In1 N2 Sc1 (R3m), ε_biax = +1.6% in the (0001) plane; LDA; energy relative to the unstrained cell: 6.476 meV/atom; mean in-plane stress, positive in tension: 4.396 GPa
N2 S1 Zr2 (P6₃/mmc), -3% [11̄00] uniaxial strain; HSE06@PBE; computed band gap: 1.70 eV [measured: N2 S1 Zr2 (P63/mmc): optical gap = 2.9 eV (film, nanostructure, 99 nm, ellipsometry)]
Ba1 O7 U1 W1 (Cmcm); r2SCAN+rVV10; bulk modulus: 77 GPa
B2 Nb1 S2 Ti1 (P3m1); r2SCAN; formation energy: -1.09 eV/atom
Sc2Pb (P63/mmc); r2SCAN; largest atomic moment: 0.81 μB; magnetisation: 0.32 T; size of the spin polarisation at Fermi level: 50 %; lead of parallel spins over the best other order: 48 meV per magnetic atom
O4 Sb1 Ta1 (P1̄); r2SCAN; volume: 13.7 Å³/atom [measured: O4 Sb1 Ta1 (Pnna): volume = 13.37 Å³/atom (diffraction)]
Pd2 Ru1 Sc6 (P6̄2m); PBE; density: 5.25 g/cm³; energy above competing phases: 43 meV/atom; cohesive energy: 4.87 eV/atom; states at Fermi level: 1.63 per eV per atom
As2 Mn1 O4 (P2₁); r2SCAN+U; magnetic moment: 0.00 μB/atom
Bi1 Sn1 Te1 (P3m1); r2SCAN+rVV10; formation energy: -0.01 eV/atom
anatase TiO₂, ε_biax = +3% in the (110) plane; PBEsol; lowest optical phonon at the zone centre (negative if imaginary): 122.6 cm⁻¹; mean lattice thermal conductivity at 300 K: 7.352 W/(m K); lattice thermal conductivity across the c axis at 300 K: 8.818 W/(m K); lattice thermal conductivity along the c axis at 300 K: 4.419 W/(m K); mean lattice thermal conductivity at 300 K with a single isotope of each element: 7.368 W/(m K) [measured: TiO2 (I41/amd): thermal conductivity = 13.9 W/(m K) (film, 345 nm, in the basal plane, 295 K, beam-offset time-domain thermoreflectance), thermal conductivity = 4.3 W/(m K) (film, 345 nm, along c, 295 K, time-domain thermoreflectance); TiO2 (anatase, I41/amd): thermal conductivity = 5.7 W/(m K) (300 nm polycrystalline sputtered film, through-thickness, electrical conductivity below 3 S/m, pulsed light heating thermoreflectance)]
C4 Cu1 N3 (C2/m); r2SCAN+rVV10; volume: 13.2 Å³/atom
Cs2 Pt1 Te1 (P3̄m1); r2SCAN+rVV10; density: 5.95 g/cm³; energy above competing phases: 283 meV/atom; cohesive energy: 3.20 eV/atom
Bi1 K1 Mg1 (P4/nmm); PBEsol; computed smallest direct gap: 0.458 eV [measured: band gap = 0.02 eV (single crystal, 5.2 K, scanning tunnelling spectroscopy)]
Ba2 F1 O3 Tm1 (I4mm); r2SCAN (remark: 4f moments left out); magnetic moment: 0.00 μB/atom
Ca1 Ni1 Pt1 (Imma); r2SCAN; density: 9.70 g/cm³; cohesive energy: 4.80 eV/atom; states at Fermi level: 0.88 per eV per atom
TaHfC2 (R-3m); PBEsol; density: 13.82 g/cm³; mean distance to the nearest neighbour: 2.245 Å; lattice constant a: 3.190 Å; lattice constant c: 15.69 Å; mean distance from the Hf site to its 6 nearest neighbours: 2.286 Å [measured: Ta0.5Hf0.5C (alloy, rock salt, Fm-3m): density = 13.6 g/cm³ (X-ray diffraction)]